Computed values

Sc2AsSe (10-14) in R-3m (Sc2AsSe-terminated, with Sc2AsSe beneath) was studied in r2SCAN meta-GGA, where its E_vac − E_F equals 3.29 eV.
Hf3ZrMn2 in P4/mmm was studied in r2SCAN meta-GGA, where its Mn quadrupolar coupling magnitude equals 12.3 MHz and its maximum manganese nuclear quadrupole resonance (NQR) frequency equals 3.69 MHz.
A Zn substitutional on Ga (next to 4 Cu, 4 Ga and 2 Pd) in Pd2Cu3Ga8 in Cmmm (sublattice concentration 1/16) was studied in SOGGA (remark: doubtful: it includes the strain energy of another functional's geometry), where its substitutional energy equals 0.13 eV.
Zr2Pt2Al in P4/mbm was studied in r2SCAN meta-GGA, where its perceptual lightness L* equals 78, its CIELAB a* equals 1, its b* (CIELAB color) equals 1 and its C* value in CIELAB color space equals 1.
CsYI4 in C2/c was studied in r²SCAN+rVV10, where its m_e* (DOS) equals 3.8 m₀, its effective density of states in the conduction band at 300 K equals 1.9e+20 cm⁻³, its energy difference between the first and second conduction bands equals 0.00 eV, its m_h* equals 2.1 m₀, its DOS effective mass m*_DOS (holes) equals 3.6 m₀ and its VB effective density of states at 300 K equals 1.7e+20 cm⁻³.
Within r²SCAN + spin-orbit coupling, Cs3Fe2Cl9 in P-3m1 is found to have a magnetocrystalline anisotropy energy per unit volume of 0.041 MJ/m³ and an E_MCA of 0.049 meV per magnetic atom.
Within r2SCAN meta-GGA, alpha-AgGaO2 is found to have a root-mean-square displacement of Ag along one axis at 0 K of 0.039 Å, a root-mean-square displacement of Ga along one axis at 0 K of 0.036 Å and a root-mean-square displacement of O along one axis at 0 K of 0.051 Å.
Within LAK, L12-ordered CoPt3 is found to have a c33 of 268 GPa, a c44 of 108 GPa and a c66 of 108 GPa. In the lab, CoPt3 (Pm-3m) shows a C44 of 102 GPa (L12 ordered (Cu3Au type), single crystal, 300 K, inelastic neutron scattering).